[PET-OMat-S (machine-learned potential)] CaHfPt2 (No. 123): lowest optical phonon at the zone centre (negative if imaginary) = 71.73 cm⁻¹
[Boltzmann transport in two models of scattering (r2SCAN's bands fitted to HSE06's, with spin-orbit coupling)] Hg2CdTe3 (No. 9), temperature: 600, bands: hse06, doping: 19: two-signed Seebeck coefficient at 600 K = -106 μV/K
[r2SCAN meta-GGA] PbPtF6 (No. 166): volume = 13.6 Å³ per atom
[r2SCAN meta-GGA] LiUAsO (No. 129): magnetisation = 0.35 T
[BEEF-vdW] W6NiGa (No. 200): density of states within about 0.2 eV of the Fermi level = 0.582 states/eV per atom
[r2SCAN meta-GGA] half-Heusler HfCoSb: isotropic shear modulus = 91.5 GPa, isotropic Young's modulus = 229 GPa, isotropic Poisson's ratio = 0.251, elastic constant C11 = 301 GPa, elastic constant C12 = 79.1 GPa, elastic constant C13 = 79.1 GPa [measured: Young's modulus 192 GPa (sound velocities)]
[AM05] Y3Ni2AuIn3 (10-10) (No. 189), d_slab = 6.5 Å (remark: doubtful: it includes the strain energy of another functional's geometry): surface energy = 1.56 J/m²
[SOGGA] Pd6NiAl2 (No. 69) (remark: doubtful: it includes the strain energy of another functional's geometry): energy of formation = -0.55 eV per atom
[DFT (PBEsol)] In3GaP2Sb2 (No. 5), ε_biax = +3% in the (100) plane, all other strains zero: lowest optical phonon at the zone centre (negative if imaginary) = 53.35 cm⁻¹
[r2SCAN meta-GGA] MgZn6Se5Te2 (No. 160), Zn-site Sb (site 2 of 6), substitution level 1/18: lattice constant a = 4.102 Å, lattice constant c = 72.48 Å, mean distance from the doped site to its 4 nearest neighbours = 2.993 Å, change in volume per atom = 0.833 %
[r2SCAN meta-GGA] Y2O2Se (No. 164): rms displacement along one axis at 0 K (Y) = 0.035 Å, rms displacement along one axis at 0 K (O) = 0.054 Å, rms displacement along one axis at 0 K (Se) = 0.039 Å
[r2SCAN with spin–orbit coupling] Cs3Rb4NaCl8 (No. 166): valence spin splitting = 0.00 meV, valence spin splitting coefficient α = 0.00 eV Å, conduction spin splitting = 0.00 meV, conduction spin splitting coefficient α = 0.00 eV Å
[r2SCAN meta-GGA] YbCl2 (No. 61): rms displacement along one axis at 0 K (Yb) = 0.039 Å, rms displacement along one axis at 0 K (Cl) = 0.059 Å
[r2SCAN+rVV10 shifted to the HSE06 gap] Ga3HfCl7 (No. 8): refractive index at 589 nm (perpendicular to the bc plane) = 2.11, refractive index at 589 nm (along b) = 2.16, refractive index at 589 nm (along c) = 2.22
[r2SCAN+rVV10] amorphous As27Te73 (remark: a learned potential made the glass; this method failed its lab check; its conductivities tend to be low): Allen-Feldman thermal conductivity (100 K) = 0.123 W/(m K), Allen-Feldman thermal conductivity (150 K) = 0.127 W/(m K), Allen-Feldman thermal conductivity (200 K) = 0.129 W/(m K), Allen-Feldman thermal conductivity (250 K) = 0.130 W/(m K), Allen-Feldman thermal conductivity (400 K) = 0.130 W/(m K), Allen-Feldman thermal conductivity (500 K) = 0.131 W/(m K)
[MS2] Rb2AuCl (No. 63): calculated band gap = 0.57 eV
[r2SCAN meta-GGA] LaBiGa2O6 (No. 36): electronic permittivity by r2SCAN = 4.80
[r2SCAN shifted to the HSE06 gap] TlY(SeO4)2 (No. 164): refractive index at long wavelengths = 1.70, electronic permittivity = 2.87, refractive index at 589 nm = 1.72, birefringence at long wavelengths = 0.030, birefringence at 589 nm = 0.031, Abbe number = 43
[r2SCAN shifted to the HSE06 gap] CaY4S7 (No. 8): calculated onset above band gap = 0.99 eV, onset of direct absorption at 10 per μm = 3.69 eV, direct absorption at 589 nm = 0.00 per μm, efficiency of an ideal solar cell 0.5 μm thick by direct absorption = 5.4 %
[r2SCAN with HSE06 band edges] LaYZn2As2O2 (P4mm), Mg on La's site, in the growth that favours it most: formation energy with Fermi level at valence band top (charge 0) = 1.32 eV, formation energy with Fermi level at valence band top (charge -1) = 1.33 eV
[r2SCAN meta-GGA] Pd2InGa2 (P-3m1): energy of formation = -0.49 eV per atom
[DFT (PBEsol)] Ba2MoWO6 (No. 225): net moment = 0.05 μB per atom
[r2SCAN meta-GGA] NbPt12In3 (No. 123): mean interband ε2 from 800 to 2500 nm = 39
[DFT (PBEsol)] Rb2K2BeP2 (No. 166): hole mass (harmonic mean over directions) = 1.732 m_e, shear modulus (Hill average) = 7.28 GPa, Young's modulus (Hill average) = 19.25 GPa, elastic constant C11 = 31.58 GPa, elastic constant C12 = 11.36 GPa, elastic constant C13 = 8.44 GPa
[r2SCAN meta-GGA] NiPt2Ag (No. 160): states at the Fermi level = 0.69 per eV per atom
[DFT (PBEsol)] Cu3GeS4 (I-42m), on the lattice of Ag3GeS4: density of states within about 0.2 eV of the Fermi level = 0.741 states/eV per atom
[r2SCAN+rVV10] Y3PTe2 (No. 164): states at Fermi level with spin-orbit coupling = 0.40 per eV per atom
[HISS] Ti2FeIr2CuGa2 (No. 115): density of states within about 0.2 eV of the Fermi level = 0.271 states/eV per atom
[r2SCAN+rVV10 with HSE06 band edges] ordered Mg0.5Zn0.5Se (No. 33), interstitial H, in the growth regime where the defect forms most readily: formation energy with Fermi level at valence band top (charge +1) = 0.50 eV, formation energy with Fermi level at valence band top (charge 0) = 2.77 eV, formation energy with Fermi level at valence band top (charge -1) = 3.90 eV
[r2SCAN meta-GGA] TlLa(CO3)2 (No. 15): energy above hull = 3 meV/atom, cohesive energy = 5.91 eV/atom, density = 5.15 g/cm³, formation energy with spin-orbit coupling = -2.063 eV/atom
[r2SCAN+U] FrBa2Cr2F11 (I4/mmm): Curie Weiss temperature = -38 K
[r2SCAN meta-GGA] CaLaC (No. 12): cohesive energy = 4.73 eV/atom, density = 3.36 g/cm³